Compound	Symmetry	Case	Method	Remark	Result	measured
rhombohedral Cu$_{2}$TlAsCl$_{6}$	R-3	-	HSE06	-	calculated E$_{gap}$ 3.03 eV	-
hexagonal barium strontium arsenide (BaSrAs$_{2}$)	P-62m	conduction electrons	HSE06 with spin–orbit coupling	-	Seebeck coefficient S at T = 900 K and doping concentration 1e+18 cm⁻³ -553 uV/K; Seebeck coefficient S at T = 900 K and doping concentration 1e+19 cm⁻³ -452 uV/K; Seebeck coefficient S at T = 900 K and doping concentration 1e+20 cm⁻³ -266 uV/K; Seebeck coefficient S at T = 900 K and doping concentration 1e+21 cm⁻³ -98 uV/K	-
tetragonal Ga$_{7}$Mg$_{16}$Ag$_{8}$TlS$_{32}$	P-42m	-	r2SCANh	-	volume 22.3 Å³ per atom	-
monoclinic Sr$_{2}$NiP$_{2}$O$_{8}$	P2$_{1}$/c	-	r2SCAN+U	-	effective valence band density of states (300 K) 3.2e+20 per cm³; energy offset ΔE to the next same-spin valence band 0.00 eV; energy offset to the valence-band maximum of the other spin channel 0.21 eV	-
hexagonal Ti-Co-Bi compound Ti$_{6}$CoBi$_{2}$	P-62m	-	r2SCAN	-	EFG tensor eigenvalue V$_{zz}$ for Co 5.76 ×10²¹ V/m²; quadrupole asymmetry parameter for cobalt 0.03; absolute value of the nuclear quadrupole coupling constant of cobalt 58.5 MHz; highest-frequency Co NQR line 12.5 MHz; EFG tensor eigenvalue V$_{zz}$ for Bi 14.0 ×10²¹ V/m²; quadrupole asymmetry parameter for bismuth 0.15	-
triclinic K$_{2}$In$_{2}$B$_{2}$P$_{4}$O$_{18}$H$_{2}$	P-1	-	r2SCAN	-	elastic stiffness constant C$_{24}$ -3.2 GPa; elastic stiffness constant C$_{25}$ 4.7 GPa; elastic stiffness constant C$_{26}$ -4.0 GPa; elastic stiffness constant C$_{34}$ -16.8 GPa; elastic stiffness constant C$_{35}$ 8.0 GPa; elastic stiffness constant C$_{36}$ -11.9 GPa	-
monoclinic Sr-Ga-Sn compound Sr$_{2}$Ga$_{2}$Sn$_{3}$	C2/m	-	r2SCAN	-	unscreened Drude ħω_p 4.05 eV; minimum unscreened plasma energy over polarizations 2.19 eV; lowest plasmon energy 12.16 eV; negative of the ratio of the real to the imaginary part of the permittivity at 633 nm 0.05; opaque-surface solar absorptance α$_{sol}$ 39 %; daylight transmission at 10 nm thickness 21 %	-
La3Ge4Si2	C2/m	-	r2SCAN	-	n(La 5d) per atom summed over filled states 2.2; barycentre of the filled part of the La 5d band referenced to the Fermi energy -2.56 eV; n(La 4f) per atom summed over filled states 0.2; barycentre of the filled part of the La 4f band referenced to the Fermi energy -1.35 eV; n(Ge 4s) per atom summed over filled states 1.3; barycentre of the filled part of the Ge 4s band referenced to the Fermi energy -8.88 eV	-
hexagonal AlB$_{2}$Sb$_{3}$	P6$_{3}$mc	-	MACE-MPA-0 (machine-learned potential)	-	volume 21.7 Å³ per atom	-
monoclinic Pt-In-Bi compound Pt$_{2}$InBi$_{2}$	P2$_{1}$/m	-	r2SCAN	-	EFG tensor eigenvalue V$_{zz}$ for In 13.1 ×10²¹ V/m²; quadrupole asymmetry parameter for indium 0.16; absolute value of the nuclear quadrupole coupling constant of indium 244 MHz; highest-frequency In NQR line 40.6 MHz	-
monoclinic BaGeSiS$_{4}$	P2$_{1}$/m	Ga$_\text{Ge}$	r2SCAN+rVV10 with HSE06 band edges	-	emission linewidth at 300 K for electron capture by the 0 charge state 0.51 eV	-
orthorhombic TaLaON$_{2}$	Ima2	-	HSE06	-	calculated direct gap E$_{g}$^dir 2.43 eV	TaLaON2 (alloy, Imma): band gap = 2.0 eV (optical measurement)
KClF6	R-3	+1.5% uniaxial strain along [11-20]	r2SCAN+D3(BJ)	-	volume 13.8 Å³ per atom	-
monoclinic sodium protactinium plutonium sulfide (Na$_{3}$PaPu$_{2}$S$_{6}$)	C2/m	-	r2SCAN	-	total magnetic moment per atom 1.00 μ_B/atom	-
tetragonal vanadium oxide (V$_{8}$O)	P4$_{2}$/mnm	-	r2SCAN+rVV10	-	K$_{0}$ 215 GPa	-
rhombohedral Ba-Ni-Cu compound BaNi$_{2}$Cu	R3m	-	r2SCAN	-	EFG tensor eigenvalue V$_{zz}$ for Ba -17.0 ×10²¹ V/m²; quadrupole asymmetry parameter for barium 0.00; absolute value of the nuclear quadrupole coupling constant of barium 96.7 MHz; highest-frequency Ba NQR line 48.4 MHz; EFG tensor eigenvalue V$_{zz}$ for Cu 7.08 ×10²¹ V/m²; quadrupole asymmetry parameter for copper 0.00	-
Zn4TeSe3	P-43m	Fe on Zn's site	r2SCAN+rVV10 with HSE06 band edges	-	emission linewidth at 300 K for electron capture by the +1 charge state 0.23 eV	-
β-cristobalite SiO$_{2}$	Fd-3m	-	DD-r2SCANH	-	DD-r2SCANH minimum direct gap minus fundamental gap 0.00 eV	-
Y2MgFeC	P4/mmm	-	r2SCAN	-	ε′(633 nm) 5.6; imaginary permittivity ε″ at 633 nm 19	-
hexagonal Ba-Ir compound BaIr	P6$_{3}$/mmc	-	r2SCAN	-	Fermi-level density of states g(E$_{F}$) in the presence of SOC 0.43 per eV per atom	-
Ni$_{16}$Zr$_{6}$Si$_{7}$ G-phase	-	-	r2SCAN	-	unscreened Drude ħω_p 1.98 eV; opaque-surface solar absorptance α$_{sol}$ 43 %; daylight transmission at 10 nm thickness 21 %; mean imaginary part of the interband dielectric function from 800 to 2500 nm 41	-
wolframite-type WMgO$_{4}$	P2/c	+1.12% shear deformation between [100] and [010]	PBEsol	-	lowest optical phonon frequency at Γ (imaginary shown as negative) 97.22 cm^-1; ⟨ε$_{∞}$⟩ 4.415; long-wavelength index of refraction (isotropic average) 2.101	unstrained WMgO4 (P2/c): refractive index = 1.988 (at 633 nm, least principal value, prism coupler)
orthorhombic terbium tin sulfide (Tb$_{2}$SnS$_{5}$)	Pbam	-	r2SCAN	4f levels left out	E_above_hull 8 meV atom⁻¹; mass per unit volume 5.91 g/cm3; spin-orbit-corrected formation energy per atom -1.676 eV/atom	density = 6.002 g/cm³ (orthorhombic, from X-ray cell)
sinoite (Si$_{2}$N$_{2}$O)	-	O$_\text{N}$-F$_\text{O}$ associate	r2SCAN	-	minimum computed energy of the pair at 3.89 Å relative to the pair at its shortest separation (total charge +2) -0.04 eV	-